Q: What does PET-MAD-S 1.6 (machine-learned potential) give for TlHgInCl₆ (P312, no. 149)?
A: The lowest optical phonon frequency at Γ (imaginary shown as negative) is 24.66 cm-1.

Task: estimate the r2SCAN meta-GGA result for CaMgZn (P6̄2m, no. 189) (remark: metallic, and in good metals electrons carry most of the heat).
Answer: bulk modulus divided by modulus of rigidity 2.15, v_l 4.59 km/s, transverse elastic wave velocity v_t 2.46 km/s, Debye-averaged speed of sound 2.75 km/s, θ_D 282 K and minimum lattice thermal conductivity 0.63 W/m-K

Task: estimate the HSE06 hybrid DFT result for Sr₂HoIrO₆ (C2/m, no. 12) (remark: 4f levels left out).
Answer: theoretical min. direct gap 1.04 eV

Q: What does r2SCAN meta-GGA give for the (100) surface of Sr2Sc2Bi2S (I4/mmm) (9.7 Å film)?
A: The WF is 2.83 eV.

Q: What does r2SCAN meta-GGA give for Y4RhIr2 (R-3m)?
A: The elastic stiffness C11 is 157 GPa, the elastic stiffness C12 is 75.2 GPa, the elastic stiffness C13 is 85.0 GPa, the elastic stiffness C33 is 138 GPa, the elastic stiffness C44 is 56.9 GPa and the elastic stiffness C14 is 19.1 GPa.

Q: What does r2SCAN with HSE06 band edges give for an Al substitutional on Si in CaMgSi₂O₆ (C2/c, no. 15) (growth conditions giving the lowest defect formation energy)?
A: The E_form at the VBM (q = +1) is 2.25 eV, the E_form at the VBM (q = 0) is 2.39 eV and the E_form at the VBM (q = -1) is 4.07 eV.

Task: estimate the WC result for Mo₂RhPt (Cmmm, no. 65) (+4.5% shear deformation between [100] and [010]).
Answer: density of states within about 0.2 eV of the Fermi energy 0.753 states/eV per atom and ⟨v_F⟩ 4.529 10⁵ m/s

Q: What does r2SCAN+rVV10 give for the (001) Ba₅Cd₂Sb₄O₂ surface (C2/m, no. 12) (outermost layer Cd, subsurface Sb, from the bulk band edges)?
A: The CBM depth below vacuum is 3.72 eV.

Task: estimate the r2SCAN meta-GGA result for BaMnNiP2 (I-4m2).
Answer: saturation magnetisation μ_0M_s 0.36 T and P(E_F) 99 %

Task: estimate the r2SCAN meta-GGA result for Pb2HgNpO8 (Cmmm).
Answer: minimum Np–O interatomic distance 2.01 angstrom, minimum Pb–O interatomic distance 2.16 angstrom and minimum Hg–O interatomic distance 2.22 angstrom

Q: What does r2SCAN meta-GGA give for Hf₆Ru₅Rh (Immm, no. 71)?
A: The absorption cross section per particle volume (C_abs/V) for a small sphere immersed in water, 400 to 700 nm is 12 μm²/μm³ and the absorption cross section per particle volume (C_abs/V) for a small sphere immersed in water, 700 to 1350 nm is 5.7 μm²/μm³.

Q: What does r2SCAN with HSE06 band edges give for a F substitutional on O in HfAs₈O₁₈ (C2/c, no. 15) (Wyckoff site 8f, x = 0.2, y = 0.44, z = 0.56, optimal growth conditions for forming this defect)?
A: The defect formation enthalpy with the Fermi energy at midgap is 1.25 eV.

Task: estimate the r2SCAN+rVV10 with HSE06 band edges result for orthorhombic GeS(100)/GaSe(0001) [P6₃/mmc].
Answer: VBO (film relative to the substrate) 0.36 eV and CBO (film relative to the substrate) 0.25 eV

Task: estimate the HSE06+SOC result for CuIn₄SbS₈ (R3m, no. 160).
Answer: ratio of a-axis electrical conductivity to relaxation time at 300 K without doping 0.0038 ×10¹⁸ per Ω m s, ratio of a-axis electrical conductivity to relaxation time at 600 K without doping 0.27 ×10¹⁸ per Ω m s, ratio of a-axis electrical conductivity to relaxation time at 900 K without doping 1.3 ×10¹⁸ per Ω m s, intrinsic c-axis conductivity normalised by the relaxation time τ at 300 K 0.0044 ×10¹⁸ per Ω m s, intrinsic c-axis conductivity normalised by the relaxation time τ at 600 K 0.32 ×10¹⁸ per Ω m s and intrinsic c-axis conductivity normalised by the relaxation time τ at 900 K 1.5 ×10¹⁸ per Ω m s

Task: estimate the r2SCAN meta-GGA result for Y₆PtSe₃S₂ (C2/m, no. 12).
Answer: theoretical fundamental gap including spin–orbit effects 0.00 eV

Task: estimate the HSE06 hybrid DFT result for GaSbO₄ (I4₁md, no. 109).
Answer: theoretical min. direct gap 2.84 eV and theoretical fundamental gap including spin–orbit effects 2.84 eV

Task: estimate the r2SCAN+rVV10 shifted to the HSE06 gap result for Ag2PbSnCl6 (R3).
Answer: direct absorption edge (α = 1 μm⁻¹) 4.28 eV, theoretical absorption threshold measured from the band-gap energy 0.02 eV, direct absorption edge (α = 10 μm⁻¹) 4.48 eV, α_dir(589 nm) 0.00 per μm and maximum theoretical PV efficiency for a 0.5-micrometer-thick absorber (direct absorption only) 0.0 %

Q: What does r2SCAN+rVV10 give for amorphous B51Al29Si20 oxide (remark: a learned potential made the glass; this method failed its lab check; its conductivities tend to be low)?
A: The 100 K thermal conductivity by the Allen-Feldman (AF) method is 0.384 W/m-K, the 150 K thermal conductivity by the Allen-Feldman (AF) method is 0.529 W/m-K, the 200 K thermal conductivity by the Allen-Feldman (AF) method is 0.635 W/m-K, the 250 K thermal conductivity by the Allen-Feldman (AF) method is 0.714 W/m-K, the 400 K thermal conductivity by the Allen-Feldman (AF) method is 0.862 W/m-K and the 500 K thermal conductivity by the Allen-Feldman (AF) method is 0.920 W/m-K.

Task: estimate the r2SCAN meta-GGA result for BaHf(BO₃)₂ (R3̄, no. 148).
Answer: static k value 12.8

Q: What does r2SCAN+rVV10 with HSE06 band edges give for InSe on WSeS?
A: The CBO (top layer relative to the bottom layer) is -0.056 eV.

Task: estimate the r2SCAN meta-GGA result for La2Zn3Sn6 (Cmcm).
Answer: (ρλ)_max (worst transport axis) 109 ×10⁻¹⁶ Ω m²

Q: What does HSE06 hybrid DFT give for ordered Zn₀.₅Cd₀.₅SnPAs (C2, no. 5) (+3% uniaxial deformation along [001])?
A: The average volume per atom is 25.7 Å^3/atom.

Q: What does HSE06 hybrid DFT give for ordered In₀.₈Ga₀.₂N (R3̄m, no. 166) (using the Sc₄GaN₅ cell parameters)?
A: The theoretical energy band gap is 2.11 eV.
Experimentally, In0.8Ga0.2N (alloy, P63mc) has a band gap of 0.98 eV (film, 10 K, photoluminescence).

Q: What does HSE06 hybrid DFT give for Te on As's site next to a vacancy of As in zinc-blende GaAs (F-43m) (remark: Te_As–v_As can rearrange into a lower defect; v_As can rearrange into a lower defect)?
A: The complex binding energy (> 0 is attractive) for Fermi energy at the valence band edge is -0.04 eV.